formula, space group, case, theory, result, lab value
MgZn2O3, "P3m1, No. 156", "Au_Mg (site 1 of 2), substituted fraction x = 1/6", PET-OMat-S (machine-learned potential), substitution energy E_sub 6.94 eV, -
MnTcO4, I41md, -, r2SCAN+U, V/N 10.6 Å³ per atom, -
AlBN2, "P-4m2, No. 115", -, optB88-vdW, electron band mass 0.42 m0, -
Ba2CaHgO4, "P4/mmm, No. 123", -, DFT (r2SCAN), V/N 21.2 Å³ per atom, -
NaNiMnO4, "R-3m, No. 166", -, DFT (r2SCAN), ρ 4.69 g/cc; formation energy ΔEcp relative to the most competing phases 172 meV atom⁻¹; energy of cohesion 4.45 eV atom⁻¹; density of states at the Fermi level 0.35 per eV per atom, -
AgMnCrF6, R3, -, DFT (PBE), maximum local magnetic moment 4.11 μB; saturation magnetization 0.73 T; energy by which FM order is favored over the best competing order 12 meV per magnetic atom, -
Ca3Ga2As4, C2/c, -, DFT (r2SCAN), ρ 4.25 g/cc; formation energy ΔEcp relative to the most competing phases 11 meV atom⁻¹; energy of cohesion 3.63 eV atom⁻¹, -
LiPbLuO4, Cmc21, -, DFT (r2SCAN), net spin moment 0.00 μB per atom, -
SrSn2Si2, "P-3m1, No. 164", -, DFT (r2SCAN), ρ(300 K) 27.6 μΩ·cm, -
TiCrC2, "R-3m, No. 166", -, MACE-MPA-0 (machine-learned potential), isotropic shear modulus μ (Hill approximation) 167.7 GPa; Hill-averaged Young's modulus 418.4 GPa; elastic tensor component C11 464.1 GPa; elastic tensor component C12 158.2 GPa; elastic tensor component C13 182.0 GPa; elastic tensor component C33 519.6 GPa, -
CaPt3O4, Pm-3n, -, DFT (r2SCAN), net spin moment 0.00 μB per atom, -
calcium carbonate (CaCO3), "P212121, No. 19", -, DFT (r2SCAN), V/N 12.2 Å³ per atom, volume = 12.11 Å³/atom (diffraction)